First-principles data

compound, space group, observed, method, result
HgCdS2, Pna2_1, -, r2SCAN+rVV10, pressure coefficient of the band gap dE_g/dP 29.2 meV/GPa; calculated ∂E_g/∂(ln V) -1.82 eV; calculated logarithmic volume derivative of the minimum direct bandgap -1.82 eV; bulk modulus (K) 62.2 GPa
Mg2Pt3O8, R-3m, -, r²SCAN, pressure coefficient of the band gap dE_g/dP 2.5 meV/GPa; calculated ∂E_g/∂(ln V) -0.36 eV; calculated logarithmic volume derivative of the minimum direct bandgap -0.09 eV; bulk modulus (K) 145 GPa
Cs2TiP4O13, P-1, -, r²SCAN, pressure coefficient of the band gap dE_g/dP 61.5 meV/GPa; calculated ∂E_g/∂(ln V) -1.53 eV; calculated logarithmic volume derivative of the minimum direct bandgap -1.60 eV; bulk modulus (K) 24.9 GPa
6H-Ba3Cr2WO9, P6_3/mmc, -, r2SCAN+U, "pressure coefficient of the band gap dE_g/dP -21.6 meV/GPa; calculated ∂E_g/∂(ln V) 3.04 eV; calculated logarithmic volume derivative of the minimum direct bandgap 2.90 eV; relative change in magnetic moment per unit volumetric strain, (dM/M)/(dV/V) 0.26; bulk modulus (K) 140 GPa"
CaCuO2, Cmcm, CaCuO2 (P4/mmm): bulk modulus = 96 GPa, r²SCAN, "pressure coefficient of the band gap dE_g/dP 0.8 meV/GPa; calculated ∂E_g/∂(ln V) -0.08 eV; calculated logarithmic volume derivative of the minimum direct bandgap -0.18 eV; relative change in magnetic moment per unit volumetric strain, (dM/M)/(dV/V) 0.03; bulk modulus (K) 101 GPa"
tungsten pentafluoride, C2/c, -, r2SCAN+U+rVV10, "pressure coefficient of the band gap dE_g/dP -7.6 meV/GPa; calculated ∂E_g/∂(ln V) 0.16 eV; calculated logarithmic volume derivative of the minimum direct bandgap 0.34 eV; relative change in magnetic moment per unit volumetric strain, (dM/M)/(dV/V) 0.01; bulk modulus (K) 21.6 GPa"
lithium yttrium borate, P2_1/c, -, r²SCAN, pressure coefficient of the band gap dE_g/dP 50.4 meV/GPa; calculated ∂E_g/∂(ln V) -4.22 eV; calculated logarithmic volume derivative of the minimum direct bandgap -4.22 eV; bulk modulus (K) 83.7 GPa
Na4ZnP6O18·6H2O, P-1, -, r²SCAN, pressure coefficient of the band gap dE_g/dP 61.9 meV/GPa; calculated ∂E_g/∂(ln V) -1.97 eV; calculated logarithmic volume derivative of the minimum direct bandgap -1.92 eV; bulk modulus (K) 31.8 GPa